{"compound": "GdBi2O4Br", "space_group": "P4/mmm", "method": "r2SCAN+rVV10", "maximum atomic magnetic moment μ_max [μ_B]": 6.89, "magnetization [T]": 0.00, "energy of the lowest non-ferromagnetic order relative to the ferromagnetic state [meV per magnetic atom]": -1}
{"compound": "InPS4", "space_group": "I-4", "method": "rev-vdW-DF2", "formation energy from the elements [eV atom⁻¹]": -0.4}
{"compound": "KNbB2O6", "space_group": "P1", "method": "r2SCAN+rVV10", "net magnetization [μB per atom]": 0.0}
{"compound": "CaCdSn", "space_group": "F-43m", "method": "r2SCAN", "formation energy from the elements [eV atom⁻¹]": -0.5}
{"compound": "NiMnS2", "space_group": "P-3m1", "method": "r2SCAN", "maximum atomic magnetic moment μ_max [μ_B]": 4.44, "magnetization [T]": 1.25}
{"compound": "fcc Ir", "space_group": "Fm-3m", "system": "-3% biaxial strain in the (001) plane", "method": "GFN1-xTB (tight binding)", "cell volume per atom [Å³ per atom]": 15, "experimental value": "unstrained Ir (Fm-3m): volume 14.15 Å³/atom (diffraction)"}
{"compound": "TlAs4O6Br", "space_group": "P6/mmm", "method": "HSE06", "theoretical direct gap E_g^dir [eV]": 4.58}
{"compound": "KB2O3F", "space_group": "P321", "method": "r2SCAN", "formation energy from the elements [eV atom⁻¹]": -2.7}
{"compound": "Y2MgAl3", "space_group": "R-3m", "method": "r2SCAN", "solar absorptivity of a planar surface [%]": 41, "negative of the ratio of the real to the imaginary part of the permittivity at 555 nm": 0.24, "555 nm reflectivity [%]": 60, "daylight transmittance at a film thickness of 10 nm [%]": 19, "reflectance difference between polarizations at 555 nm [points]": 0, "intermediate principal plasma energy normalized to the largest": 1}
{"compound": "Mg2SbN", "space_group": "P63/mmc", "method": "r2SCAN+rVV10", "net magnetization [μB per atom]": 0.0}
{"compound": "AgSn2F5", "space_group": "I4/mmm", "method": "r2SCAN+rVV10", "formation energy from the elements [eV atom⁻¹]": -2.1}
{"compound": "2H-GeC", "method": "GFN1-xTB (tight binding)", "theoretical minimum direct band gap [eV]": 2.983}